Computed values

- tetragonal Li5PS (P4/mmm, no. 123): DD-PBE0 calculated smallest direct gap 3.219 eV
- Ir4P4Te3S (R3), -3% biaxial strain in the (0001) plane: HSE06 calculated smallest direct gap 2.200 eV, elastic strain energy 33.89 meV/atom, avg. in-plane stress (+ = tension) -10.83 GPa
- monoclinic AuSe2Sr (C2/m, no. 12): PBEsol calculated smallest direct gap 0.795 eV
- trigonal Br3CsK2 (P-3m1, no. 164): LDA calculated smallest direct gap 3.918 eV
- MgCdZnO3 (P63mc): HSE06 calculated smallest direct gap 2.100 eV
- trigonal ordered Ge0.25Si0.75 (P3m1, no. 156), at 4 GPa: GLLB-SC calculated smallest direct gap 1.224 eV
- Cs3Tl2GaO6 (C2/m): r²SCAN calculated smallest direct gap 1.637 eV
- triclinic C12H12Cl4N2Ni (P-1, no. 2): HISS calculated smallest direct gap 3.007 eV
- rhombohedral ordered PbGeS0.5Te1.5 (R3m, no. 160): LC-ωPBE calculated smallest direct gap 4.693 eV
- orthorhombic ordered Cd0.5Zn0.5O(100) (Pna2_1, no. 33), 11.8 Å film: r²SCAN calculated smallest direct gap 0.718 eV
- orthorhombic AsO16P2SbSc4 (Immm, no. 71), +1.2% uniaxial strain along [010]: HSE06 calculated smallest direct gap 2.785 eV, median optical excitation energy 10.68 eV
- magnesium iodide, sheet: PBEsol calculated smallest direct gap 4.060 eV
- reidite-type hafnium orthosilicate, +2.4% biaxial strain in the (110) plane, other dimensions held: LDA calculated smallest direct gap 4.813 eV
- tetragonal copper aluminum telluride (I-42d, no. 122): TM calculated smallest direct gap 1.421 eV; vs observed: band gap = 2.06 eV
- tetragonal CuNa2PS4 (I-4, no. 82): HSE06 calculated smallest direct gap 3.480 eV, directional harmonic mean hole mass ⟨1/mh*⟩⁻¹ 1.575 mₑ
- hexagonal CaINSr (P-6m2, no. 187): HSEsol calculated smallest direct gap 3.077 eV